Q: What does r²SCAN+rVV10 give for BiN₃S₄Cl₄ (space group P-1, no. 2)?
A: The B_0 is 15 GPa.

Task: estimate the r²SCAN result for NaSrYH₆ (space group P3, no. 143).
Answer: B_0 41 GPa

Task: estimate the r²SCAN+rVV10 result for SeF (space group P1, no. 1).
Answer: B_0 13 GPa

Task: estimate the r²SCAN result for SmAsS (space group Pnma, no. 62).
Answer: B_0 86 GPa

Task: estimate the r²SCAN result for MAX-phase Ti₂GaN.
Answer: B_0 171 GPa
Measurements on it find a bulk modulus of 189 GPa (powder, synchrotron XRD in a diamond anvil cell to 50 GPa).

Task: estimate the r²SCAN result for WMoRh₄ (space group C2/m, no. 12).
Answer: B_0 296 GPa

Q: What does r²SCAN+rVV10 give for BaSr2S3 (space group P-3m1)?
A: The B_0 is 51 GPa.

Task: estimate the r²SCAN result for Nb5S2 (space group C2/c).
Answer: B_0 190 GPa